Volume, by material and method

C7H7NO6Zn (C2/c)
- calculated, r2SCAN+rVV10: 9.11 Å³/atom
- lab: 9.58 Å³/atom (296 K, diffraction)

RbAuTe (P63/mmc)
- calculated, DFT-LDA: 31.26 Å³/atom
- calculated, r2SCAN meta-GGA: 33.87 Å³/atom
- calculated, PET-OMat-S (machine-learned potential): 35.32 Å³/atom
- calculated, HSE06 hybrid DFT: 34.02 Å³/atom
- calculated, PBEsol+D3(BJ): 30.68 Å³/atom
- lab: 32.81 Å³/atom (diffraction)

K2CuFe(CN)6 (P-1)
- calculated, r2SCAN meta-GGA: 15.62 Å³/atom
- lab: 15.84 Å³/atom (diffraction)

rhombohedral LaMnO3
- calculated, r2SCAN+U: 12.07 Å³/atom
- calculated, GGA-PBE: 12.18 Å³/atom
- calculated, r2SCAN meta-GGA: 11.97 Å³/atom
- calculated, CHGNet 0.3.0 (machine-learned potential): 12.47 Å³/atom
- calculated, GGA-PBEsol: 11.51 Å³/atom
- lab: 11.60 Å³/atom (diffraction)
- lab: 11.80 Å³/atom (diffraction)

Sn4As3 (R-3m)
- calculated, DFT-LDA: 24.04 Å³/atom
- calculated, GGA-PBEsol: 24.66 Å³/atom
- calculated, HSE06 hybrid DFT: 25.6 Å³/atom
- calculated, r2SCAN meta-GGA: 25.4 Å³/atom
- calculated, GGA-PBE: 26.15 Å³/atom
- lab: 24.76 Å³/atom (diffraction)

CuC6N5H4 (P-1)
- calculated, r2SCAN+rVV10: 9.96 Å³/atom
- lab: 10.60 Å³/atom (293 K, diffraction)

C3H7NO2 (P212121)
- calculated, r2SCAN+rVV10: 8.03 Å³/atom
- lab: 8.10 Å³/atom (23 K, diffraction)
- lab: 8.26 Å³/atom (296 K, diffraction)
- lab: 8.09 Å³/atom (100 K, diffraction)
- lab: 8.14 Å³/atom (60 K, diffraction)

C6H12Cl2CuN4O4 (P21/c)
- calculated, r2SCAN+rVV10: 9.76 Å³/atom
- lab: 10.05 Å³/atom (100 K, diffraction)

cubic elpasolite Cs2KYF6
- calculated, r2SCAN meta-GGA: 21 Å³/atom
- calculated, DFT-LDA: 19.34 Å³/atom
- calculated, HSE06 hybrid DFT: 21.58 Å³/atom
- calculated, r2SCAN0: 20.79 Å³/atom
- calculated, GGA-PBE: 22.12 Å³/atom
- lab: 21.06 Å³/atom (diffraction)

RbDy2Ag3Te5 (Cmcm)
- calculated, r2SCAN meta-GGA: 30.86 Å³/atom
- calculated, r2SCAN+rVV10: 30.03 Å³/atom
- lab: 30.39 Å³/atom (293 K, diffraction)

Cs2NaAl3F12 (R-3m)
- calculated, r2SCAN meta-GGA: 14.43 Å³/atom
- calculated, GGA-PBE: 15.26 Å³/atom
- calculated, r2SCAN+rVV10: 14.15 Å³/atom
- calculated, r2SCAN0: 14.18 Å³/atom
- lab: 14.44 Å³/atom (diffraction)
- lab: 14.44 Å³/atom (diffraction)

CeCuS2 (P21/c)
- calculated, r2SCAN meta-GGA: 20.2 Å³/atom
- lab: 20.40 Å³/atom (diffraction)

B1 LaSe
- calculated, PBE0: 28.04 Å³/atom
- calculated, DFT-LDA: 26.72 Å³/atom
- calculated, GGA-PBEsol: 27.27 Å³/atom
- calculated, HSE06 hybrid DFT: 27.88 Å³/atom
- calculated, GGA-PBE: 28.45 Å³/atom
- lab: 27.82 Å³/atom (diffraction)
- lab: 27.65 Å³/atom (diffraction)

β-CdUO4
- calculated, GGA-PBE: 14.74 Å³/atom
- calculated, r2SCAN meta-GGA: 14.25 Å³/atom
- calculated, GGA-PBEsol: 14.12 Å³/atom
- calculated, HSE06 hybrid DFT: 14.2 Å³/atom
- calculated, CHGNet 0.3.0+D3(BJ) (machine-learned potential): 14.54 Å³/atom
- lab: 14.09 Å³/atom (diffraction)

C8H5BrO4 (P-1)
- calculated, r2SCAN+rVV10: 10.56 Å³/atom
- lab: 11.15 Å³/atom (150 K, diffraction)

RbGd2CuSe4 (Cmcm)
- calculated, r2SCAN+rVV10: 26.44 Å³/atom
- calculated, GGA-PBE: 27.43 Å³/atom
- calculated, r2SCAN meta-GGA: 26.94 Å³/atom
- calculated, PBE+U: 27.51 Å³/atom
- lab: 26.63 Å³/atom (diffraction)